DFT results

Task: estimate the r2SCAN+rVV10 result for m = 4 monophosphate tungsten bronze W₂O₄(PO₄).
Answer: bulk modulus 72 GPa

Task: estimate the r2SCAN result for Li₂Ni₁₉Si₆O₃₂ (No. 12).
Answer: bulk modulus 206 GPa

Task: estimate the rVV10 result for Sn₃MgO₄ (No. 38).
Answer: bulk modulus 34 GPa

Q: What does r2SCAN give for AlTi4N3 (P63/mmc)?
A: The bulk modulus is 213 GPa.
When AlTi4N3 (P63/mmc) is measured, the bulk modulus is 216 GPa (powder, synchrotron X-ray diffraction in a diamond anvil cell to 55 GPa).

Q: What does r2SCAN+rVV10 give for Cs₂KI₃ (No. 164)?
A: The bulk modulus is 12 GPa.

Q: What does r2SCAN give for Cu₂InGaO₄ (No. 10)?
A: The bulk modulus is 155 GPa.

Task: estimate the r2SCAN+U result for CaFeTeO₆ (No. 149).
Answer: bulk modulus 106 GPa

Q: What does r2SCAN+U give for quadruple perovskite DyCu₃Fe₄O₁₂ (No. 204)?
A: The bulk modulus is 212 GPa.

Q: What does r2SCAN+rVV10 give for C₈H₁₈N₁₀S₂ (No. 2)?
A: The bulk modulus is 17 GPa.

Task: estimate the r2SCAN result for double perovskite Sr₂MgUO₆.
Answer: bulk modulus 120 GPa

Task: estimate the r2SCAN result for VFe₄Al₃ (No. 123).
Answer: bulk modulus 130 GPa

Q: What does r2SCAN+rVV10 give for Sc₂OS (No. 194)?
A: The bulk modulus is 142 GPa.

Q: What does r2SCAN give for Na₃Zn₂Al₃S₈ (No. 81)?
A: The bulk modulus is 53 GPa.

Task: estimate the r2SCAN result for Sr₂CaTeO₆ (No. 14).
Answer: bulk modulus 121 GPa

Task: estimate the HSEsol result for V2MoAu (P4/mmm).
Answer: bulk modulus 231 GPa

Task: estimate the EAM (force field) result for Co₃Pt₆Ni₂Pd (No. 2).
Answer: bulk modulus 237 GPa

Q: What does PET-MAD-S 1.6+D3(BJ) (machine-learned potential) give for InAl₄P₄Sb (No. 160)?
A: The bulk modulus is 71 GPa.

Task: estimate the r2SCAN result for Hf₂NiGe (No. 11).
Answer: bulk modulus 153 GPa

Q: What does r2SCAN give for PrIrIn₅ (No. 123)?
A: The bulk modulus is 80 GPa.

Task: estimate the r2SCAN result for Bi₃Mg₂Sb₃O₁₄ (No. 166).
Answer: bulk modulus 165 GPa

Task: estimate the r2SCAN+rVV10 result for Rb₃NbS₄ (No. 62).
Answer: bulk modulus 20 GPa

Q: What does PBEsol give for ScZrZn₂ (No. 123)?
A: The bulk modulus is 99 GPa.

Q: What does r2SCAN+U give for SrBiFeTiO6 (R3)?
A: The bulk modulus is 122 GPa.

Task: estimate the r2SCAN result for SrAgAu2Al (I-4m2).
Answer: bulk modulus 76 GPa